DFT results

* Sb₂Se₃ (No. 220): r²SCAN net magnetic moment μ 0.00 μ_B/atom
* CaIrSi3 (I4mm): PET-MAD-S 1.6 (machine-learned potential) average volume per atom 17.4 Å^3/atom
* NaCl-type BaS: rSCAN computed smallest valence-to-conduction band gap at the same k-point 2.634 eV; vs observed: smallest direct gap 3.94 eV (NaCl structure, 2 K, at X)
* rock-salt CaS, at a pressure of 1 GPa: GGA-PBE electron effective mass m* 0.42 mₑ
* Cs₂CdZrSe₄ (No. 70): r²SCAN density 4.24 g/cc, cohesive energy 3.67 eV per atom
* zinc-blende CdTe (F-43m), +0.5% biaxial strain in the (001) plane: PBE+SOC electron effective mass m* 0.05 mₑ; vs observed: unstrained CdTe (zincblende, F-43m): electron mass 0.1 m_e
* ScAuGe (No. 186), under biaxial strain of +0.5% in the (0001) plane: GGA-PBEsol (remark: doubtful) ρ(300 K) 57.3 μΩ cm; vs observed: unstrained ScAuGe (P63mc): resistivity 60 μΩ cm (polycrystal, 300 K)
* ScTeCl (No. 186): GGA-PBE average volume per atom 32.7 Å^3/atom